| Compound | Space group | Theory | Result | experiment |
|---|---|---|---|---|
| lanthanum gold sulfide (LaAuS<sub>2</sub>) | #7 | r2SCAN+rVV10 shifted to the HSE06 gap | n(0) 2.43; ε<sub>inf</sub> 5.89; refractive index at 589 nm 2.58; static electronic birefringence 0.213; optical birefringence at 589 nm 0.251; Abbe no. 11 | - |
| C<sub>9</sub>H<sub>8</sub>MnO<sub>6</sub> | #4 | r2SCAN+rVV10 shifted to the HSE06 gap | n(0) 1.72; ε<sub>inf</sub> 2.96; refractive index at 589 nm 1.76; static electronic birefringence 0.140; optical birefringence at 589 nm 0.141; Abbe no. 28 | - |
| C6H12BO4N2Br | P1 | r2SCAN+rVV10 shifted to the HSE06 gap | n(0) 1.59; ε<sub>inf</sub> 2.52; refractive index at 589 nm 1.60; static electronic birefringence 0.124; optical birefringence at 589 nm 0.132; Abbe no. 48 | - |
| RbTl2PaF8 | I-4m2 | r2SCAN shifted to the HSE06 gap | n(0) 1.67; ε<sub>inf</sub> 2.78; refractive index at 589 nm 1.70; static electronic birefringence 0.005; optical birefringence at 589 nm 0.006; Abbe no. 33 | - |
| sodium cerium terbium selenide (Na<sub>2</sub>CeTbSe<sub>4</sub>) | #10 | r2SCAN+rVV10 shifted to the HSE06 gap | n(0) 2.18; ε<sub>inf</sub> 4.74; refractive index at 589 nm 2.26; static electronic birefringence 0.111; optical birefringence at 589 nm 0.132; direct absorption edge (α = 1 μm⁻¹) 2.89 eV | - |
| PbZr<sub>3</sub>O<sub>4</sub>F<sub>6</sub> | #225 | r2SCAN shifted to the HSE06 gap + spin-orbit coupling | n(0) 1.97; ε<sub>inf</sub> 3.89; refractive index at 589 nm 2.01; Abbe no. 37; direct absorption edge (α = 1 μm⁻¹) 4.78 eV; calculated absorption onset relative to the band gap 0.91 eV | - |
| USe₂Br₂ | C2/m, #12 | r2SCAN+rVV10 shifted to the HSE06 gap | n(0) 2.26; ε<sub>inf</sub> 5.12; refractive index at 589 nm 2.43; static electronic birefringence 0.172; optical birefringence at 589 nm 0.204; direct absorption edge (α = 1 μm⁻¹) 2.34 eV | - |
| NaLi4TaO5 | C2/m | r2SCAN shifted to the HSE06 gap | n(0) 1.81; ε<sub>inf</sub> 3.28; refractive index at 589 nm 1.84; static electronic birefringence 0.034; optical birefringence at 589 nm 0.036; Abbe no. 34 | - |
| GeO<sub>2</sub> | #60 | r2SCAN shifted to the HSE06 gap | n(0) 1.92; ε<sub>inf</sub> 3.70; refractive index at 589 nm 1.95; static electronic birefringence 0.049; optical birefringence at 589 nm 0.048; Abbe no. 50 | GeO2 (P42/mnm): electronic permittivity = 4.4 (along c); GeO2 (amorphous): refractive index = 1.607 (at 589 nm); GeO2 (hexagonal, P3121): size of the birefringence = 0.04 |
| strontium rhodium fluoride (Sr<sub>2</sub>RhF<sub>7</sub>) | #14 | r2SCAN shifted to the HSE06 gap | n(0) 1.59; ε<sub>inf</sub> 2.51; refractive index at 589 nm 1.60; static electronic birefringence 0.024; optical birefringence at 589 nm 0.026; Abbe no. 62 | - |
| CuCNH<sub>2</sub>S<sub>2</sub> | #19 | r2SCAN shifted to the HSE06 gap | n(0) 2.26; ε<sub>inf</sub> 5.12; refractive index at 589 nm 2.45; static electronic birefringence 0.398; optical birefringence at 589 nm 0.549; Abbe no. 6.7 | - |
| cesium silver gold sulfide (CsAg<sub>2</sub>AuS<sub>2</sub>) | #12 | r2SCAN+rVV10 shifted to the HSE06 gap | n(0) 2.31; ε<sub>inf</sub> 5.34; refractive index at 589 nm 2.48; static electronic birefringence 0.222; optical birefringence at 589 nm 0.320; Abbe no. 9.1 | - |
| calcium magnesium selenide (Ca<sub>4</sub>MgSe<sub>5</sub>) | #166 | r2SCAN+rVV10 shifted to the HSE06 gap | n(0) 2.28; ε<sub>inf</sub> 5.19; refractive index at 589 nm 2.39; static electronic birefringence 0.002; optical birefringence at 589 nm 0.002; Abbe no. 16 | - |
| C<sub>4</sub>H<sub>16</sub>Cl<sub>6</sub>N<sub>2</sub>Sn | #58 | r2SCAN+rVV10 shifted to the HSE06 gap | n(0) 1.65; ε<sub>inf</sub> 2.73; refractive index at 589 nm 1.67; static electronic birefringence 0.011; optical birefringence at 589 nm 0.011; Abbe no. 41 | - |
| Cu2GeSe2S | Cmc21 | r2SCAN shifted to the HSE06 gap | n(0) 3.28; ε<sub>inf</sub> 10.8; refractive index at 589 nm 3.01; static electronic birefringence 0.175; optical birefringence at 589 nm 0.398; direct absorption edge (α = 1 μm⁻¹) 1.01 eV | - |
| C<sub>20</sub>H<sub>20</sub>S<sub>2</sub> | #2 | r2SCAN+rVV10 shifted to the HSE06 gap | n(0) 1.91; ε<sub>inf</sub> 3.64; refractive index at 589 nm 2.01; static electronic birefringence 0.572; optical birefringence at 589 nm 0.729; Abbe no. 10 | - |